Li2VPN4 (I-4) | r2SCAN | effective hole mass parallel to the ab plane 2.5 m_e | hole effective mass along the c axis 1.7 m_e
CoAgCu6 (P4/mmm), neutral Co-on-Cu antisite (next to 4 Co and 8 Cu), 32-atom cell, from the pure elements | r2SCAN | E_form 0.34 eV
monoclinic Y₄AsTe₂Se (P2/m, monoclinic) | r²SCAN+rVV10 | D(EF) with spin-orbit interaction 0.37 per eV per atom
trigonal NaLiZnSe₂ (P3m1, trigonal) | AM05 | directionally averaged hole effective mass (harmonic mean) 0.472 m_e
orthorhombic BaTe₂O₆ (Cmcm, orthorhombic) | diffusion Monte Carlo on cohesion (with LDA's fixed nodes, against r²SCAN) | ΔE_coh (DMC − DFT) -0.26 eV/atom
triclinic silver(I) disulfate (P-1, triclinic), electrons in the conduction band | HSE06 with spin–orbit coupling | (S²σ/τ)_max at T = 300 K 3.0 ×10¹⁰ W/(m K² s) | (S²σ/τ)_max at T = 600 K 8.2 ×10¹⁰ W/(m K² s) | (S²σ/τ)_max at T = 900 K 15 ×10¹⁰ W/(m K² s)
monoclinic C₆H₈Br₂Cl₄N₄Pd (C2/c, monoclinic) | r²SCAN+rVV10 | ΔEf -0.27 eV/atom
monoclinic Fe₃(PO₄)₂(OH)₂ (P2₁/c, monoclinic) | r²SCAN+U shifted to the HSE06 gap | calculated absorption onset relative to the band gap 0.01 eV | absorption threshold for vertical transitions at α = 10 μm⁻¹ 1.83 eV | direct absorption coefficient at 589 nm 0.56 per μm | ideal solar conversion efficiency of a 0.5 micron thick PV cell without phonon-assisted absorption 13.0 %
orthorhombic LuFeO₃ (Pnma, orthorhombic) | r²SCAN+U and HSE06 | highest LO frequency of the IR-active modes 676 1/cm
hexagonal Nb₃₆PtGa₁₇C₁₈ (P-6m2, hexagonal) | r2SCAN | calculated density 7.87 g cm⁻³ | decomposition energy ΔEd (compound minus competing phases) 10 meV/atom | crystal binding energy relative to isolated atoms 6.47 eV/atom | total DOS at the Fermi energy 0.42 per eV per atom
Ca2RuF8 (C2/m) | HSE06 | clamped-ion dielectric permittivity ε(∞) 2.36 | refractive index n 1.54 | n_max − n_min 0.055 | normal-incidence reflectance below the band gap 0.045 | high-frequency polarizability α∞ 11.0 Å³ per formula unit
monoclinic CuAlSeS (Cc, monoclinic), electrons in the conduction band | r²SCAN with spin–orbit coupling | 300 K Seebeck coefficient when doped to 1e+18 carriers per cubic centimeter -288 μV K⁻¹ | 300 K Seebeck coefficient when doped to 1e+19 carriers per cubic centimeter -117 μV K⁻¹ | 300 K Seebeck coefficient when doped to 1e+20 carriers per cubic centimeter -54 μV K⁻¹
tetragonal Mo₈Pd (I4/mmm, tetragonal), same cell size and shape as Nb₈Pd | PBEsol (remark: without LO-TO splitting) | highest Γ-point phonon frequency 232 1/cm
Fm-3m Au(110) on R-3m RbHoS2(10-14) | r²SCAN+rVV10 with HSE06 band edges (remark: this method failed a lab check: a barrier's change between two metals on one substrate; 4f levels left out) | n-type SBH 1.00 eV | p-type SBH 2.15 eV
rhombohedral Pb₂Si₃ (R-3m, rhombohedral) | LDA | frequency of the lowest Γ-point optical mode (negative values denote imaginary frequencies) 30.78 1/cm
monoclinic VNi₂Ir₂ (C2/m, monoclinic) | r2SCAN | intraband plasma frequency 4.30 eV | root mean square (RMS) electron velocity on the Fermi surface 2.59 ×10⁵ m/s | ρλ 7.97 ×10⁻¹⁶ Ω m² | lowest plasma frequency ωp 4.03 eV | ωp,max 4.63 eV | ρ0λ along the best axis 7.44 ×10⁻¹⁶ Ω m²
hexagonal Sr₃Ta₆Si₄O₂₆ (P-62m, hexagonal), point defect Li_Sr, at the allowed chemical potentials that minimize its formation energy | r²SCAN with HSE06 band edges (remark: further charges may be stable) | midgap formation energy 0.71 eV
BaB5O7F3 (Cmc21) | r2SCAN | wavenumber of the most intense Raman band 143 1/cm | percentage of the total Raman spectral area in the strongest line 10 | Raman scattering efficiency S of the strongest mode 5.8 ×10⁻⁹ per cm per sr | combined scattering efficiency of all Raman-active modes 58 ×10⁻⁹ per cm per sr | average electronic dielectric constant 2.32
orthorhombic Nd₂GeP (Cmcm, orthorhombic) | HSE06 | V/N 25.5 Å3/atom
2H-carborundum (P6₃mc, hexagonal) | vdW-DF2 | V/N 11.2 Å3/atom; vs measured: volume = 10.34 Å³/atom (diffraction)
hexagonal VMo₃Se₈ (P-6m2, hexagonal) | HSE06 | clamped-ion dielectric permittivity ε(∞) 13.7 | refractive index n 3.70 | n_max − n_min 1.566 | normal-incidence reflectance below the band gap 0.330 | high-frequency polarizability α∞ 47.9 Å³ per formula unit
triclinic Cs₂PaNp₃O₁₂ (P-1, triclinic) | r²SCAN+U | electric field gradient (EFG) Vzz at cesium nuclei 0.44 ×10²¹ V/m² | (Vxx − Vyy)/Vzz at the Cs site 0.92 | magnitude of the Cs quadrupole coupling constant 0.037 MHz | highest NQR transition frequency for Cs 0.007 MHz
chalcopyrite CGSe (I-42d, tetragonal), biaxially strained by +1% in the (100) plane | HISS | V/N 22.0 Å3/atom; vs measured: unstrained CuGaSe2 (I-42d): volume = 21.76 Å³/atom (293 K, diffraction)
tetragonal Cu₂MoTe₄ (I-42m, tetragonal) | rVV10+U | V/N 28.8 Å3/atom